{"compound": "Al3BN2P2", "space_group": "P-4m2", "method": "r²SCAN", "mean atomic volume [A^3/atom]": 12.8}
{"compound": "rocksalt lead selenide", "space_group": "Fm-3m, no. 225", "system": "uniaxial strain ∥ [001]: +3%", "method": "GFN1-xTB (tight binding)", "mean atomic volume [A^3/atom]": 26.8, "experimental value": "unstrained PbSe (Fm-3m): volume = 28.67 Å³/atom (298 K, diffraction)"}
{"compound": "silver tetraiodomercurate", "space_group": "I-4, no. 82", "method": "r²SCAN+D4", "mean atomic volume [A^3/atom]": 37.0, "experimental value": "volume = 36.01 Å³/atom (diffraction)"}
{"compound": "shandite-type Ni3Sn2S2", "system": "(0001) plane strained biaxially by +1.5%", "method": "r²SCAN", "mean atomic volume [A^3/atom]": 16.6, "experimental value": "unstrained Ni3Sn2S2 (R-3m): volume = 16.19 Å³/atom (diffraction)"}
{"compound": "CuAl3", "space_group": "Pm-3m, no. 221", "method": "GGA-PBEsol", "mean atomic volume [A^3/atom]": 14.8}
{"compound": "NiGe3P4", "space_group": "I-42m, no. 121", "method": "r²SCAN", "mean atomic volume [A^3/atom]": 18.8}
{"compound": "Sc5Zr3In4N4", "space_group": "P3m1, no. 156", "method": "r²SCAN", "mean atomic volume [A^3/atom]": 17.3}
{"compound": "NaYSe2", "space_group": "R-3m, no. 166", "method": "GGA-PBEsol", "mean atomic volume [A^3/atom]": 24.9}
{"compound": "fcc indium", "method": "GGA-PBE", "mean atomic volume [A^3/atom]": 27.3, "experimental value": "In (I4/mmm): volume = 26.14 Å³/atom (diffraction)"}
{"compound": "Li2RhSi2", "space_group": "I41/amd", "method": "r²SCAN", "mean atomic volume [A^3/atom]": 14.1}
{"compound": "BiO(HCO2)", "space_group": "P21/m", "method": "r²SCAN", "mean atomic volume [A^3/atom]": 12.1}
{"compound": "CdZnO2", "space_group": "I4_1/amd, no. 141", "method": "GGA-PBEsol", "mean atomic volume [A^3/atom]": 11.5}
{"compound": "RbBa2Br5", "space_group": "I4/mcm, no. 140", "method": "GGA-PBE", "mean atomic volume [A^3/atom]": 38.5}
{"compound": "LaGdAu", "space_group": "Pnma, no. 62", "method": "r²SCAN", "mean atomic volume [A^3/atom]": 28.8}
{"compound": "TlBiHf2O6", "space_group": "Pmc2_1, no. 26", "method": "r²SCAN", "mean atomic volume [A^3/atom]": 14.3}
{"compound": "CuZn3", "space_group": "P6_3/mmc, no. 194", "method": "r²SCAN", "mean atomic volume [A^3/atom]": 13.1}
{"compound": "TaCoGe", "space_group": "F-43m, no. 216", "method": "r²SCAN", "mean atomic volume [A^3/atom]": 15.1}
{"compound": "HgBe3Te4", "space_group": "I-42m", "method": "r²SCAN", "mean atomic volume [A^3/atom]": 25.4}
{"compound": "KV2O4", "space_group": "P21/m", "method": "r²SCAN+U", "mean atomic volume [A^3/atom]": 13.6}
{"compound": "AlGa3N4", "space_group": "P3m1, no. 156", "system": "uniaxial strain ∥ [11-20]: -0.75%", "method": "PET-OMAD-S (machine-learned potential)", "mean atomic volume [A^3/atom]": 11.1}
{"compound": "NiCuSn2", "space_group": "P-3m1, no. 164", "method": "GGA-PBE", "mean atomic volume [A^3/atom]": 18.4}
{"compound": "SnSiO4", "space_group": "Cmmm, no. 65", "method": "r²SCAN", "mean atomic volume [A^3/atom]": 9.9}
{"compound": "Ir3Sn2S2", "space_group": "R-3m, no. 166", "method": "r²SCAN", "mean atomic volume [A^3/atom]": 18.1}
{"compound": "ScTiNi2", "space_group": "Fm-3m, no. 225", "method": "r²SCAN", "mean atomic volume [A^3/atom]": 14.4}